First-principles data

r²SCAN gives KRhSb in P4/nmm a formation energy per atom of -0.49 eV atom⁻¹.
HSE gives sodium peroxide in P-62m a formation energy per atom of -1.06 eV atom⁻¹. Experiment gives it a formation enthalpy of -512.9 kJ/mol (298 K, Kubaschewski thermochemical tables).
r²SCAN predicts that LuBi2ReO8 in Cm has a formation energy per atom of -1.94 eV atom⁻¹.
r²SCAN gives Ti3TaIn2C2 in P3m1 a formation energy per atom of -0.73 eV atom⁻¹.
r²SCAN+rVV10 gives hexagonal bromide of Millon's base a formation energy per atom of 0.13 eV atom⁻¹. In the lab, Hg2NBr (phase not stated) shows a formation enthalpy of 15 kcal/mol.
r²SCAN predicts that lithium orthotantalate in C2/m has a formation energy per atom of -2.65 eV atom⁻¹.
GGA-PBE gives K4MnAsCl3 in P4/nmm a formation energy per atom of -1.45 eV atom⁻¹.
GGA-PBEsol predicts that HfNbN in P4/nmm has a formation energy per atom of -1.21 eV atom⁻¹.
vdW-DF-cx gives CaPb2Cl6 in P-62m a formation energy per atom of -1.73 eV atom⁻¹.
r²SCAN+D3 predicts that CaZrS3 in R3c has a formation energy per atom of -2.02 eV atom⁻¹.
r²SCAN+rVV10 gives AgTmGe2Se4 in Cm a formation energy per atom of -0.78 eV atom⁻¹.
r²SCAN gives CsCuF4 in P4/nmm a formation energy per atom of -2.21 eV atom⁻¹.
r²SCAN gives Ag3Mg2F7 in I4/mmm a formation energy per atom of -2.48 eV atom⁻¹.
r²SCAN gives Ti2SiC MAX phase a formation energy per atom of -0.86 eV atom⁻¹.
r²SCAN gives cesium tellurite in P-3 a formation energy per atom of -1.62 eV atom⁻¹.
r²SCAN gives CsNaCdO2 in P21/c a formation energy per atom of -1.28 eV atom⁻¹.